Simulation summary

Hf₂NbC₃ (P3̄m1)
functional: r²SCAN
cell volume per atom: 12.0 A^3/atom

IrB (iridium monoboride) (P4/nmm)
functional: TM
cell volume per atom: 10.5 A^3/atom

BaAlGeF (P4/nmm)
functional: optB88-vdW
cell volume per atom: 22.3 A^3/atom

Ti₆GeTe₂ (P6̄2m)
functional: r²SCAN
cell volume per atom: 18.0 A^3/atom

KCd₂Hg₂As₃ (R3̄m)
functional: MACE-MPA-0 (machine-learned potential)
cell volume per atom: 27.8 A^3/atom

Mg₄AuSn (R3̄m)
functional: r²SCAN
cell volume per atom: 23.8 A^3/atom

ordered Sn₀.₅Si₀.₅O₂ (Cmmm)
functional: rigid-ion Morse (force field)
cell volume per atom: 10.1 A^3/atom

NiAs-type AuSn
functional: PET-MAD-S 1.6 (machine-learned potential)
cell volume per atom: 23.0 A^3/atom
observed: volume 22.35 Å³/atom (diffraction)

La₆Mg₂N (Fm3̄m)
functional: r²SCAN
cell volume per atom: 31.6 A^3/atom

Mg₆RhAg₃ (P2₁/m)
functional: r²SCAN
cell volume per atom: 17.9 A^3/atom

Pb₂YPaS₆ (R3)
functional: r2SCAN+rVV10
cell volume per atom: 26.8 A^3/atom

ScAgPtZn (F4̄3m)
functional: HSE06
cell volume per atom: 16.8 A^3/atom